Computed values

NiAl(BO3)(CO3) (R-3, #148) was studied in DFT (r2SCAN) (remark: the magnetic order is undecided), where its largest atomic moment equals 1.69 μB, its magnetisation equals 0.00 T and its lead of parallel spins over the best other order equals 0.0 meV per magnetic atom.
NaMnVO4 (Cc, #9) was studied in PBE+U, where its largest atomic moment equals 4.13 μB, its magnetisation equals 0.00 T and its lead of parallel spins over the best other order equals -8 meV per magnetic atom.
PbMnTeO6 (P312, #149) was studied in DFT (r2SCAN), where its largest atomic moment equals 2.50 μB, its magnetisation equals 0.00 T and its lead of parallel spins over the best other order equals -6 meV per magnetic atom.
Li3Ni2In3O8 (F222, #22) was studied in DFT (r2SCAN), where its largest atomic moment equals 1.62 μB, its magnetisation equals 0.00 T and its lead of parallel spins over the best other order equals -57 meV per magnetic atom.
Ba2CrS4 (P21/m) was studied in DFT (r2SCAN), where its largest atomic moment equals 1.78 μB, its magnetisation equals 0.12 T and its lead of parallel spins over the best other order equals 2 meV per magnetic atom.
GdB6 (Pm-3m, #221) was studied in DFT-PBE, where its largest atomic moment equals 6.78 μB, its magnetisation equals 0.00 T, its size of the spin polarisation at Fermi level equals 0.0 % and its lead of parallel spins over the best other order equals -9 meV per magnetic atom. In experiments on it, the ordered moment is 6.9 μB (for Gd, neutron diffraction).
Within DFT-PBE, Lu2Fe3Co (R-3m) is found to have a largest atomic moment of 2.14 μB, a magnetisation of 0.83 T, a size of the spin polarisation at Fermi level of 17 % and a lead of parallel spins over the best other order of 98 meV per magnetic atom.
Within DFT (r2SCAN), L21 Fe2MnSi is found to have a largest atomic moment of 2.76 μB, a magnetisation of 0.00 T, a size of the spin polarisation at Fermi level of 0.0 % and a lead of parallel spins over the best other order of -49.6 meV per magnetic atom. Experimentally, it has a saturation moment per atom of 0.583 μB (L2_1).
Fe3Si2 (C2/m, #12) was studied in DFT (r2SCAN), where its largest atomic moment equals 2.92 μB, its magnetisation equals 0.00 T, its size of the spin polarisation at Fermi level equals 0.0 % and its lead of parallel spins over the best other order equals -12 meV per magnetic atom.
NaNiO2 (P21/c, #14) was studied in r2SCAN+U (remark: the magnetic order is undecided), where its largest atomic moment equals 1.01 μB, its magnetisation equals 0.00 T and its lead of parallel spins over the best other order equals -1 meV per magnetic atom. In the lab, NaNiO2 (monoclinic Jahn-Teller distorted layered structure, C2/m) shows an ordered moment of 1 μB (powder, for Ni, neutron diffraction).
Within DFT (r2SCAN), CaPaP2 (Fd-3m, #227) is found to have a largest atomic moment of 0.37 μB, a magnetisation of 0.06 T, a size of the spin polarisation at Fermi level of 32 % and a lead of parallel spins over the best other order of 7 meV per magnetic atom.
VFeB (P-62m, #189) was studied in DFT-PBE, where its largest atomic moment equals 0.81 μB, its magnetisation equals 0.08 T, its size of the spin polarisation at Fermi level equals 16 % and its lead of parallel spins over the best other order equals -17 meV per magnetic atom.
Fr2BeVF6 (Pmc21, #26) was studied in r2SCAN+U, where its largest atomic moment equals 2.17 μB, its magnetisation equals 0.00 T and its lead of parallel spins over the best other order equals -221 meV per magnetic atom.
KBaCrF6 (P63mc, #186) was studied in r2SCAN+U (remark: the magnetic order is undecided), where its largest atomic moment equals 2.39 μB, its magnetisation equals 0.27 T and its lead of parallel spins over the best other order equals 0.0 meV per magnetic atom.
EuRhH3 (Pm-3m, #221) was studied in DFT (r2SCAN), where its largest atomic moment equals 6.69 μB, its magnetisation equals 1.58 T, its size of the spin polarisation at Fermi level equals 76 % and its lead of parallel spins over the best other order equals 4 meV per magnetic atom.
Within PBE+U, BaMn3O4 (Pmn21, #31) is found to have a largest atomic moment of 4.04 μB, a magnetisation of 0.45 T and a lead of parallel spins over the best other order of -76 meV per magnetic atom.